Measured properties

When Mo3Si (A15, Pm-3n, 8 atoms per cell) is measured, the unit cell volume is 116.8 Å³. Researchers measured LaSi2Ir2 (I4/mmm, Z = 2, diffraction) and found that its unit cell volume is 171.8 Å³. Researchers measured Ca6GaN5 (P63/mcm, Z = 2) and found that its unit cell volume is 416.7 Å³. When Hg3S2Cl2 (α, cubic, I213, 28 atoms per cell) is measured, the unit cell volume is 713.8 Å³. When TiAgHg2 (P4/mmm, Z = 1, diffraction) is measured, the unit cell volume is 69.92 Å³. Researchers measured Fe2SiO4 (Fd-3m, 56 atoms per cell, 296 K, diffraction) and found that its unit cell volume is 558.7 Å³. When FeAl (CsCl type, Pm-3m, Z = 1) is measured, the unit cell volume is 24.62 Å³. Researchers measured ErNi9In2 (YNi9In2 type, P4/mbm, 24 atoms per cell) and found that its unit cell volume is 322 Å³. Researchers measured SrCrO3 (cubic perovskite, Pm-3m, 5 atoms per cell) and found that its unit cell volume is 55.66 Å³. When La3Pt4Zn4 (Immm, Z = 2, single crystal, single-crystal X-ray diffraction) is measured, the unit cell volume is 447.7 Å³. When FeCO3 (siderite, R-3c, hexagonal axes, 30 atoms per cell, about 95% FeCO3) is measured, the unit cell volume is 298.3 Å³. When NiH10C6S4 (P4/n, 84 atoms per cell, 293 K, diffraction) is measured, the unit cell volume is 1034 Å³. When ThC (fcc, Fm-3m, Z = 4) is measured, the unit cell volume is 152.8 Å³. When Li2BeF4 (Be2SiO4 type, R-3, hexagonal axes, 126 atoms per cell, single crystal, hexagonal cell, single-crystal X-ray diffraction) is measured, the unit cell volume is 1363 Å³. Researchers measured CuGeO3 (Pmma, Z = 2, diffraction) and found that its unit cell volume is 119.8 Å³. Researchers measured LiMoAsO6 (P21, 36 atoms per cell, 298 K, diffraction) and found that its unit cell volume is 450.2 Å³. Researchers measured Mn3Sn (P63/mmc, Z = 2, diffraction) and found that its unit cell volume is 126.1 Å³. Researchers measured Ti2Ni (f.c.c., Fe3W3C type, Fd-3m, 96 atoms per cell) and found that its unit cell volume is 1456 Å³. Researchers measured Hg2GeO4 (Fddd, Z = 8, diffraction) and found that its unit cell volume is 803.6 Å³. When GdFe2 (MgCu2 type, Fd-3m, Z = 8, X-ray diffraction) is measured, the unit cell volume is 405.9 Å³. When Ga3K (I-4m2, Z = 6, in alloy with 20 at% K) is measured, the unit cell volume is 582.4 Å³. When Li2Ca2Si2O7 (P6122, 78 atoms per cell, 295 K, diffraction) is measured, the unit cell volume is 928.1 Å³. Researchers measured NbS2 (2H, P63/mmc, Z = 2) and found that its unit cell volume is 112.8 Å³. When Al2NiO4 (Fd-3m, 56 atoms per cell, powder X-ray diffraction) is measured, the unit cell volume is 520.5 Å³. When Pt (Fm-3m, 4 atoms per cell, diffraction) is measured, the unit cell volume is 60.32 Å³. When Rb4O6 (cubic Pu2C3 type, I-43d, 40 atoms per cell, powder XRD) is measured, the unit cell volume is 810.2 Å³. When Mg2SiO4 (spinel, Fd-3m, 56 atoms per cell) is measured, the unit cell volume is 528.5 Å³. Researchers measured SrCd2H16Br6O8 (P21212, 66 atoms per cell, 293 K, diffraction) and found that its unit cell volume is 903.4 Å³. When YbBiPt (MgAgAs type, F-43m, 12 atoms per cell) is measured, the unit cell volume is 286.8 Å³. When TlBiS2 (R-3m, hexagonal axes, Z = 3, X-ray diffraction) is measured, the unit cell volume is 319.9 Å³. When MnH9N2Cl3O2 (P21/c, Z = 4, 293 K, diffraction) is measured, the unit cell volume is 770.4 Å³. Researchers measured C14H12CdN8S2 (P-1, Z = 1, 296 K, diffraction) and found that its unit cell volume is 444.4 Å³.